Simulation summary

Ni12RhGe3 (P4/mmm, No. 123) by r2SCAN meta-GGA -> formation energy -0.15 eV per atom
CsScIn2Br6 (P21/c) by r²SCAN+rVV10 -> energy above hull 43 meV/atom, cohesive energy 3.40 eV/atom, density 4.22 g/cm³
Ca2Mn2O2SSe (P1, No. 1) by HSE06 hybrid DFT -> calculated widest gap near the Fermi level 3.323 eV, calculated gap between filled and empty levels 3.323 eV, largest spin moment on one atom 4.107 μB
PbTa2V2O11 (R-3m, No. 166) by r2SCAN meta-GGA -> calculated least direct gap with spin-orbit coupling 2.99 eV [observed: PbTa2V2O11 (Cm): band gap = 2.24 eV (powder, UV-vis diffuse reflectance)]
Ag2HgGeS4 (Pc, No. 7) by r²SCAN+SOC (remark: The undoped crystal's own electrons and holes change the coefficient by 10 μV/K or more up to 10¹⁹ per cm³ at 900 K, and the second set's often at heavier doping and lower temperature too. Those values hang on the gap, and on giving electrons and holes the same relaxation time. r2SCAN usually makes a gap too narrow. HSE06 gives these bands a gap of 1.54 eV) -> undoped Seebeck coefficient with scattering by density of states (600 K) -694 μV/K, undoped Seebeck coefficient with scattering by density of states (900 K) -444 μV/K
FeMo2O8(O2) (P-1, No. 2) by r²SCAN+rVV10 -> shear modulus 19.0 GPa, Young's modulus 47.3 GPa, Poisson ratio 0.24, density 3.90 g/cm³, hydrostatic bulk modulus 20.9 GPa, universal anisotropy index 3.6
CsSeO4 (P-1, No. 2) by MACE-MPA-0 (machine-learned potential) -> lowest optical phonon at the zone centre (negative if imaginary) 25.27 cm⁻¹
YTa2B6 (P6/mmm, No. 191) by r2SCAN meta-GGA -> elastic constant (C11) 568 GPa, elastic constant (C12) 80.6 GPa, elastic constant (C13) 161 GPa, elastic constant (C33) 406 GPa, elastic constant (C44) 230 GPa
U3N5 (R-3m, No. 166) by r2SCAN meta-GGA -> volume 13.1 Å³ per atom
CuZnAl4 (I4_1/amd, No. 141) by r2SCAN meta-GGA -> shear modulus 55.6 GPa, Young's modulus 139 GPa, Poisson ratio 0.25, density 4.00 g/cm³, hydrostatic bulk modulus 92.6 GPa, universal anisotropy index 0.52
α-quartz silicon(IV) oxide, P dopant on a Si site next to a native O interstitial (P_Si–O_i) by HSE06 hybrid DFT -> binding energy (positive if they attract) (Fermi level at the valence band's top) -0.98 eV, binding energy (positive if they attract) (Fermi level at mid-gap) 1.96 eV, binding energy (positive if they attract) (between neutral defects) 3.78 eV
zinc blende ZnS, V_Zn-mediated Na_Zn diffusion, charge state -3 by HSE06 hybrid DFT (remark: The guest and the vacancy have formal charges of one sign, so they may repel, and be kept together only by the definition; In r2SCAN a form with the empty site further from the guest, or the host further rearranged, lies up to 0.3 eV below the lowest compact form; The r2SCAN search in 216 sites also met a path whose top is at only about 0.9 eV) -> migration barrier (in all three dimensions) 1.31 eV, top of the highest hop in which the guest moves 0.21 eV